Simulation summary

| formula | symmetry | system | experimental value | theory | remark | result |
|---|---|---|---|---|---|---|
| rhodium indium telluride (Rh2InTe) | P21/c, #14 | - | - | DFT-r2SCAN | - | Rh 4d PDOS at EF (states/eV/Rh atom) 0.34; In 5s PDOS at EF (states/eV/In atom) 0.034; In 5p PDOS at EF (states/eV/In atom) 0.17; Te 5s PDOS at EF (states/eV/Te atom) 0.038; Te 5p PDOS at EF (states/eV/Te atom) 0.21 |
| B20 NiSi | P213 | -1.2% uniaxial strain along [001] | unstrained NiSi (Pnma): volume = 12.15 Å³/atom (diffraction) | DFT-r2SCAN | - | atomic volume 11.1 Å³ per atom |
| GaGe2SbTe6 | P1 | - | - | strained cells' levels (r²SCAN, without spin-orbit coupling) | - | DP constant for holes 2.3 eV |
| SrZn2Ga5 intermetallic | Immm, #71 | - | - | DFT-r2SCAN | - | magnitude of e²qQ/h at the Zn site 8.24 MHz; maximum zinc nuclear quadrupole resonance (NQR) frequency 2.41 MHz |
| Ti2VFe intermetallic | P4/mmm, #123 | (110) face, film 8.3 angstroms in thickness | - | DFT-PBEsol | - | ⟨dNN⟩ 2.470 Å; film thickness (nucleus to nucleus) 6.284 Å; minimum nearest-neighbour distance 2.401 Å |
| Pb2As2S5 | P21 | - | density = 5.41 g/cm³ (dufrénoysite) | DFT-r2SCAN | - | E_above_hull 0.0 meV atom⁻¹; cohesive energy Ec 3.30 eV/atom; calculated density 5.38 g cm⁻³; SOC-corrected formation energy -0.343 eV/atom |
| lead indium thorium telluride (PbIn2ThTe4) | P2/m, #10 | - | - | r²SCAN shifted to the HSE06 gap + spin-orbit coupling | - | calculated excess of the optical onset over the energy gap 0.56 eV; direct absorption onset at α = 10 μm⁻¹ 1.42 eV; optical absorption coefficient for vertical transitions at a wavelength of 589 nm 29 per μm; limiting efficiency of a 0.5-micrometre-thick solar cell based on the direct absorption spectrum 6.8 % |
| Ag2BeSiTe4 | I-4, #82 | - | - | HSEsol | without LO-TO splitting | highest optical phonon frequency at Γ 453 cm⁻¹ |
| HfTa5Mn4 | P4/mmm | - | - | DFT-r2SCAN | - | atomic volume 15.2 Å³ per atom |
| ilinskite (NaCu5O2(SeO3)2Cl3) | - | - | - | r²SCAN+U | - | calculated band gap 1.58 eV |
| TiTa3Fe4 intermetallic | P4/mmm, #123 | - | - | DFT-r2SCAN | - | E_f -0.09 eV/atom |
| Ba2PtGa5 intermetallic | Cmcm, #63 | - | - | DFT-r2SCAN | - | average QTAIM atomic volume of Ba 25.5 Å^3; average QTAIM atomic volume of Pt 30.8 Å^3; average QTAIM atomic volume of Ga 21.9 Å^3 |
| TaRh9Sn2 intermetallic | P4/mmm, #123 | - | - | DFT-r2SCAN | - | number of 5d electrons per tantalum atom in filled states 3.7; barycentre of the filled part of the Ta 5d band referenced to the Fermi energy -3.16 eV; number of 4d electrons per rhodium atom in filled states 8.3; barycentre of the filled part of the Rh 4d band referenced to the Fermi energy -2.61 eV; number of 5s electrons per tin atom in filled states 1.3; barycentre of the filled part of the Sn 5s band referenced to the Fermi energy -8.08 eV |
| aluminum antimonide (AlSb) | F-43m, #216 | - | volume = 28.86 Å³/atom (diffraction) | HSE06+D3 | - | atomic volume 28.2 Å³ per atom |
| Ti3TaNb intermetallic | C2/m, #12 | (110) face, film 9.6 angstroms in thickness | - | DFT-r2SCAN | - | ⟨dNN⟩ 2.706 Å; film thickness (nucleus to nucleus) 8.643 Å; minimum nearest-neighbour distance 2.644 Å |
| VW2Mo5 | I4/mmm | - | - | DFT-r2SCAN | - | nearest-neighbour Mo–Mo distance 2.72 Å; distance between the nearest vanadium and molybdenum atoms 2.72 Å; distance between the nearest tungsten and molybdenum atoms 2.72 Å |
| calcium tin telluride (CaSn4Te5) | Immm, #71 | - | - | HSE06 + spin-orbit coupling | - | Seebeck coefficient along c at zero doping and T = 300 K 174 μV K⁻¹; Seebeck coefficient along c at zero doping and T = 600 K 146 μV K⁻¹; Seebeck coefficient along c at zero doping and T = 900 K 116 μV K⁻¹ |
| Mg3Au2Ga4 intermetallic | C2/m, #12 | - | - | DFT-r2SCAN | - | elastic stiffness C44 26.0 GPa; elastic stiffness C55 34.3 GPa; elastic stiffness C66 31.0 GPa; elastic stiffness C15 -12.4 GPa; elastic stiffness C25 -9.4 GPa; elastic stiffness C35 -15.4 GPa |
| actinium aluminum silicide (Ac3Al4Si6) | P-3m1, #164 | - | - | DFT-r2SCAN | - | number of 3p electrons per silicon atom in filled states 3.0; barycentre of the filled part of the Si 3p band referenced to the Fermi energy -3.41 eV |
| tungsten molybdenum manganese carbide (WMo2MnC2) | Pc, #7 | - | - | DFT-r2SCAN | - | calculated density 10.43 g cm⁻³; cohesive energy Ec 6.35 eV/atom; DOS at EF 0.411 per eV per atom |
| TiAl5 intermetallic | P6322, #182 | - | - | DFT-r2SCAN | - | atomic volume 16.0 Å³ per atom |
| ordered In0.5Al0.5Sb | P-4m2, #115 | Sb-on-In antisite defect, growth conditions giving the lowest defect formation energy | - | r²SCAN+rVV10 with HSE06 band edges | further charges may be stable | formation energy at the VBM for charge state +2 0.53 eV; formation energy at the VBM for charge state +1 0.79 eV; formation energy at the VBM for charge state 0 1.43 eV |
| In12SnBi7 intermetallic | R-3, #148 | - | - | r²SCAN+rVV10 | - | ħω_p 3.47 eV; RMS Fermi velocity 5.60 ×10⁵ m/s; ρ·λ 24.5 ×10⁻¹⁶ Ω m²; minimum plasma frequency 3.44 eV; largest principal value of ωp 3.54 eV; product of bulk resistivity and mean free path (ρ0λ) along the optimal axis 23.9 ×10⁻¹⁶ Ω m² |
| SrLaBi intermetallic | I4/mmm, #139 | - | - | r²SCAN+rVV10 | - | ⟨q_Bader⟩(Sr) 1.34 e; ⟨q_Bader⟩(La) 0.56 e; ⟨q_Bader⟩(Bi) -1.90 e |
| vanadium technetium silicide (V2Tc2Si) | I4/mmm, #139 | (110) face | - | DFT-r2SCAN | - | γ_surf 2.49 J/m2 |
| BaSr2O3 | Immm | - | - | DFT-r2SCAN | - | distance between the nearest strontium and oxygen atoms 2.54 Å; distance between the nearest barium and oxygen atoms 2.65 Å |
| Ti2Au6Zn | C2/m | - | - | DFT-r2SCAN | - | imaginary dielectric function ε2 (interband only) at 3 eV 13; imaginary dielectric function ε2 (interband only) at 5 eV 11 |
| ZnAlON | Pmc21, #26 | 300 K | - | DFT-r2SCAN | - | a-axis phonon thermal conductivity κph 29 W/mK; κ_lat (b axis) 22 W/mK; lattice thermal conductivity along the c axis 26 W/mK |
| ordered Cs1.5Li0.5UTe3 | C2/m, #12 | - | - | r²SCAN+rVV10 | - | Fermi-level density of states g(EF) in the presence of SOC 0.39 per eV per atom |
| C12H7Br3O | P-1, #2 | - | - | r²SCAN+rVV10 | - | elastic stiffness C44 6.0 GPa; elastic stiffness C55 5.6 GPa; elastic stiffness C66 8.9 GPa; elastic stiffness C14 -0.1 GPa; elastic stiffness C15 -0.3 GPa; elastic stiffness C16 -3.3 GPa |
| scandium nitride (Sc5N4) | R-3m, #166 | - | - | DFT-r2SCAN | - | tensile modulus 224 GPa; Poisson's ratio σ 0.26; calculated density 4.01 g cm⁻³; hydrostatic bulk modulus 153 GPa; B/G ratio 1.73; longitudinal speed of sound 8.25 km s⁻¹ |
| CoZnSn intermetallic | Cmcm, #63 | - | - | DFT-r2SCAN | - | elastic stiffness C11 195 GPa; elastic stiffness C12 64.1 GPa; elastic stiffness C13 93.9 GPa; elastic stiffness C22 200 GPa; elastic stiffness C23 67.3 GPa; elastic stiffness C33 155 GPa |